Simulation summary

monoclinic AlRb6Sb3 (space group P21/m), mobile holes (h⁺)
functional: HSE06 + spin-orbit coupling
highest power factor over relaxation time (300 K): 4.1 ×10¹⁰ W/(m K² s)
highest power factor over relaxation time (600 K): 6.4 ×10¹⁰ W/(m K² s)
highest power factor over relaxation time (900 K): 6.8 ×10¹⁰ W/(m K² s)

orthorhombic Ru6Sc5Si (space group Immm)
functional: r2SCAN
bulk modulus: 167 GPa

Ag6TaNbS8 (space group P-4m2)
functional: LDA
remark: doubtful
electron effective mass: 0.48 electron masses

stishovite (SiO2) (space group P42/mnm)
functional: rigid-ion Morse (force field)
volume: 8.4 Å³ per atom
lab value: volume = 7.79 Å³/atom (diffraction)

orthorhombic PdSeS (space group P212121)
functional: r2SCAN+rVV10 and r2SCAN
elastic constant (C44): 5.0 GPa
elastic constant (C55): 8.7 GPa
elastic constant (C66): 57.7 GPa

DyPt3B (space group P4mm), holes
functional: HSE06
Seebeck coefficient at 300 K (doping 1e+18 per cm³): 2 μV/K
Seebeck coefficient at 300 K (doping 1e+19 per cm³): 2 μV/K
Seebeck coefficient at 300 K (doping 1e+20 per cm³): 2 μV/K
Seebeck coefficient at 300 K (doping 1e+21 per cm³): 3 μV/K

orthorhombic Ga5CuBa2 (space group Cmcm)
functional: r2SCAN
plasma frequency: 2.59 eV
rms Fermi velocity: 4.01 ×10⁵ m/s
resistivity times mean free path: 32.0 ×10⁻¹⁶ Ω m²
lowest plasma frequency: 1.82 eV
highest plasma frequency: 3.01 eV
resistivity times mean free path along best axis: 24.1 ×10⁻¹⁶ Ω m²

tetragonal Ga2ScY2 (space group P4/mbm)
functional: r2SCAN
field gradient Vzz (Ga): -3.20 ×10²¹ V/m²
field gradient's asymmetry (Ga): 0.14
quadrupole coupling size (Ga): 13.2 MHz
highest NQR line (Ga): 6.64 MHz

triclinic C10H22Cl6Ga2Se2 (space group P-1)
functional: r2SCAN+rVV10
elastic constant (C44): 7.9 GPa
elastic constant (C55): 4.9 GPa
elastic constant (C66): 7.5 GPa
elastic constant (C14): 1.1 GPa
elastic constant (C15): -2.6 GPa
elastic constant (C16): -3.1 GPa

orthorhombic NiCrP2 (space group Pmc21)
functional: r2SCAN
shear modulus: 107 GPa
Young's modulus: 256 GPa
Poisson ratio: 0.20
density: 5.83 g/cm³
hydrostatic bulk modulus: 140 GPa
universal anisotropy index: 0.25

orthorhombic Fe2MnY2 (space group Pmmn)
functional: r2SCAN
field gradient Vzz (Fe): -5.08 ×10²¹ V/m²
field gradient's asymmetry (Fe): 0.45

Ba2SiTe4 (space group P21/m), electrons
functional: HSE06 + spin-orbit coupling
highest power factor over relaxation time (300 K): 7.1 ×10¹⁰ W/(m K² s)
highest power factor over relaxation time (600 K): 14 ×10¹⁰ W/(m K² s)
highest power factor over relaxation time (900 K): 19 ×10¹⁰ W/(m K² s)

orthorhombic Y2Si (space group Cmcm)
functional: PBEsol
volume: 24.9 Å³ per atom

monoclinic MnLi3TeO6 (space group C2)
functional: r2SCAN+U
magnetic moment: 0.00 μB per atom

tetragonal Pt4Si (space group P4/nmm)
functional: r2SCAN
plasma energy (a): 6.0 eV
plasma energy (c): 4.3 eV

trigonal NpScSrO6 (space group P-31c)
functional: r2SCAN
volume: 15.3 Å³ per atom

rhombohedral Al2Mg3Se6 (space group R3)
functional: r2SCAN+rVV10 shifted to the HSE06 gap
onset of direct absorption at 1 per μm: 3.50 eV
theoretical onset above band gap: 0.34 eV
onset of direct absorption at 10 per μm: 4.46 eV
direct absorption at 589 nm: 0.00 per μm
efficiency of an ideal solar cell 0.5 μm thick by direct absorption: 1.8 %

orthorhombic AuSr2Si (space group Amm2)
functional: r2SCAN
permittivity at 633 nm (ε1): 3.2
permittivity at 633 nm (ε2): 12

non-crystalline Te80Si13Sb7
functional: r2SCAN+rVV10
remark: a learned potential made the glass
density: 5.269 g/cm³
Young's modulus: 18.957 GPa
mean coordination: 2.447
mean bond length: 2.713 Å
formation energy: 0.057 eV/atom

rhombohedral Ti3ZnNa2O8 (space group R3m)
functional: r2SCAN
electron density of states mass: 4.0 m_e
effective density of conduction states at 300 K: 2e+20 per cm³
distance to the next conduction band: 0.00 eV
hole mass: 1.9 m_e
hole density of states mass: 6.1 m_e
effective density of valence states at 300 K: 3.8e+20 per cm³

tetragonal Fe2YbSi2 (space group I4/mmm)
functional: r2SCAN
shear modulus: 52.3 GPa
Young's modulus: 134 GPa
Poisson ratio: 0.28
density: 7.41 g/cm³
hydrostatic bulk modulus: 104 GPa
universal anisotropy index: 3.0

monoclinic Ta2CrSe6 (space group C2/m)
functional: r2SCAN+rVV10
shear modulus: 21.1 GPa
Young's modulus: 53.2 GPa
Poisson ratio: 0.26
density: 7.22 g/cm³
hydrostatic bulk modulus: 31.2 GPa
universal anisotropy index: 5.9

trigonal Ti2N2S (space group P-3m1)
functional: r2SCAN
magnetic moment: 0.00 μB per atom

hexagonal Ga3Mn2Ti3 (space group P-62m)
functional: r2SCAN
colour CIELAB (L*): 78
colour CIELAB (a*): 2
colour CIELAB (b*): 3
colour CIELAB (C*): 4

monoclinic NpU2Na3N6 (space group C2/m)
functional: r2SCAN
resistivity times mean free path along worst axis: 400 ×10⁻¹⁶ Ω m²
spin polarisation of current: 100 %

α-Al2O3 (space group R-3c), Cl on O's site next to Zr on Al's site
functional: HSE06
remark: some electrons of Cl_O–Zr_Al(-3) may be the host's own; the host may rearrange around Cl_O(-1)
binding energy (positive if they attract) (Cl_O(-1) + Zr_Al(-1) + e⁻ → Cl_O–Zr_Al(-3)): 1.30 eV

tetragonal TiBa4Sb4 (space group P42/nmc)
functional: r2SCAN+rVV10
shear modulus: 16.1 GPa
Young's modulus: 41.8 GPa
Poisson ratio: 0.30
density: 4.98 g/cm³
hydrostatic bulk modulus: 34.1 GPa
universal anisotropy index: 0.72

orthorhombic Pd2Fe (space group Immm)
functional: r2SCAN
electrons per atom (filled shells, Fe 3d): 6.4
band centre from the Fermi level (filled shells, Fe 3d): -3.71 eV
electrons per atom (filled shells, Pd 4d): 9.4
band centre from the Fermi level (filled shells, Pd 4d): -3.04 eV

monoclinic NaNS2O4F2 (space group P21/c)
functional: r2SCAN
electron density of states mass: 0.64 m_e
effective density of conduction states at 300 K: 1.3e+19 per cm³
distance to the next conduction band: 0.68 eV
hole mass: 8.5 m_e
hole density of states mass: 9.9 m_e
effective density of valence states at 300 K: 7.8e+20 per cm³

C7H5P (space group Pc)
functional: optB88-vdW
remark: doubtful: it includes the strain energy of another functional's geometry
formation energy: 0.20 eV per atom

cubic PdNi4Mo (space group F-43m)
functional: r2SCAN + spin-orbit coupling
spin magnetisation: 0.19 T

triclinic AuTl2SbBr6 (space group P1)
functional: r2SCAN+rVV10
theoretical band gap: 2.28 eV